DFT results

* WTe2 (#160): B3PW91 theoretical band gap 1.81 eV [experiment: WTe2 (1T', 6-layer polytype): band gap 0.06 eV (quantum spin Hall monolayer on bilayer graphene/6H-SiC, ARPES)]
* MgSiPAs (#24): GW (G₀W₀@r2SCAN) theoretical band gap 2.02 eV
* C6H8O4 (#1), external pressure of 4 GPa: HSE06+D3(BJ) theoretical band gap 4.56 eV
* orthorhombic LaScO3 (#62): G0W0 with spin-orbit coupling theoretical band gap 6.98 eV [experiment: band gap 6.0 eV (onset of optical conductivity)]
* TlAgSe2 (P-31m): B3LYP theoretical band gap 0.00 eV [experiment: TlAgSe2 (phase not stated): band gap 0.7 eV]
* RuOClF (#44): HSE06 theoretical band gap 2.22 eV
* Fe2NiB (#82), uniaxially strained by +1% along [001], zero transverse strain: HSE06 theoretical band gap 0.00 eV
* Ni2Sn3 (#164): HSE06 theoretical band gap 0.00 eV
* Na2TlTaO4 (#121): HSE06 theoretical band gap 4.64 eV
* In2CS (I-42d): r²SCAN theoretical band gap 0.97 eV
* TiVPd (#129): r²SCAN theoretical band gap 0.00 eV
* Zr2AgN (Cmcm): r²SCAN theoretical band gap 0.00 eV